r²SCAN with HSE06 band edges run on Ga4SiO8 (space group C2/m), Ga vacancy, site 4i at 0.46 0 0.28 finished: ZPL (e⁻ capture at q = -2) = 1.70 eV, Franck–Condon shift for electron capture at charge -2 = 1.40 eV, average phonon energy ⟨ħω⟩ for electron trapping at a defect of charge -2 = 75 meV, lower bound on the Huang–Rhys factor S for electron capture in charge state -2 = 18.8, classical NMP barrier (e⁻ capture, initial charge state -2) = 0.02 eV
r2SCAN meta-GGA run on Al2SiSe (space group I-42d, #122) finished: phonon free energy Fph(50 K) = 46 meV/atom, phonon free energy Fph(100 K) = 43 meV/atom, phonon free energy Fph(200 K) = 30 meV/atom, phonon free energy Fph(298 K) = 7 meV/atom, phonon free energy Fph(600 K) = -103 meV/atom, phonon free energy Fph(1000 K) = -306 meV/atom
r²SCAN+rVV10 run on CsCeAgSe3 (cesium cerium silver selenide) (space group P2_1/m, #11) finished: number of electrons in occupied 5p states per Cs atom = 6.0, centroid of the occupied Cs 5p PDOS (E_VBM = 0) = -8.29 eV, number of electrons in occupied 4d states per Ag atom = 9.8, centroid of the occupied Ag 4d PDOS (E_VBM = 0) = -3.77 eV, number of electrons in occupied 5d states per Ce atom = 2.2, number of electrons in occupied 4f states per Ce atom = 1.0
Meep, on r²SCAN run on LiFeP (space group P4/nmm) finished: contrast for dense lines and spaces on the mask = 97.6 %, best focus (BF) difference between two pitches on the photomask = 5.8 nm
r2SCAN meta-GGA run on D022 tantalum trialuminide (space group I4/mmm, #139) finished: unscreened plasma frequency = 1.9 eV, RMS Fermi speed = 0.31 ×10⁶ m/s, N(EF) for both spins = 0.23 per eV per atom, λep = 0.13, transport EPC parameter = 0.12, phonon energy at which the cumulative transport electron-phonon coupling reaches half its total = 36 meV
r²SCAN with HSE06's shift run on a-Ge45Sb16Te39 (remark: a learned potential made the glass) finished: refractive index at 1550 nm = 4.986
r²SCAN+rVV10 run on La8As3PSe4 (space group R-3m, #166) finished: mean Bader effective charge QB of La = 1.62 e, mean Bader effective charge QB of As = -1.78 e, mean Bader effective charge QB of P = -1.86 e, mean Bader effective charge QB of Se = -1.44 e
r2SCAN meta-GGA run on Na2SrUS4 (space group I-4m2) finished: site-projected magnetic moment of U = 1.93 μB
r²SCAN+rVV10 run on PtSeS/Mo0.25W0.75Te2 bilayer finished: adhesion energy = 16.13 meV Å⁻², d_interlayer = 3.58 Å, interface dipole energy = 0.227 eV
r²SCAN+rVV10 run on a-Si74C20N6 (2.515 g/cc) (remark: a learned potential made the glass) finished: glass-limit thermal conductivity at 300 K from Cahill's formula = 1.3 W/m-K, high-T Cahill-Watson-Pohl minimum thermal conductivity = 1.6 W/m-K, longitudinal wave velocity = 8.43 km s⁻¹, transverse sound speed cT = 5.10 km s⁻¹
HSE06 hybrid DFT run on ScInS2 (scandium indium sulfide) (space group R3m, #160), ε_biax = -3.6% in the (0001) plane finished: theoretical lowest direct bandgap = 1.976 eV, energy difference ΔE with respect to the unstrained lattice = 21.77 meV/atom, average in-plane stress (tensile positive) = -4.455 GPa
r2SCAN meta-GGA run on (111) A15 trivanadium silicide surface finished: vacuum work function = 3.94 eV; vs measured: V3Si (A15 (beta-tungsten structure), Pm-3n): work function 4.4 eV ((001) face, previous measurement quoted)
r2SCAN meta-GGA run on 2H-MoS2 (space group P63/mmc), Re on Mo's site next to interstitial H finished: metastable ε(2+/+) − Ev = 0.10 eV, metastable ε(+/0) − Ev = 0.10 eV
r2SCAN meta-GGA run on tetragonal erbium pyrogermanate finished: rigidity modulus = 66.7 GPa, Young modulus = 175 GPa, negative ratio of transverse to axial strain = 0.31, mass density = 7.00 g cm⁻³, bulk modulus = 156 GPa, universal anisotropy = 0.55; vs measured: density 6.99 g/cm³ (directly measured density)
r2SCAN meta-GGA run on (100) strontium peroxide surface (space group Pnma, #62), outermost layer SrO2, subsurface SrO2 finished: theoretical surface bandgap Eg = 2.74 eV
r²SCAN+rVV10 run on F-43m BN(110) on Fm-3m Pt(100) (remark: this method missed its lab check) finished: film electronic permittivity (out-of-plane) = 4.48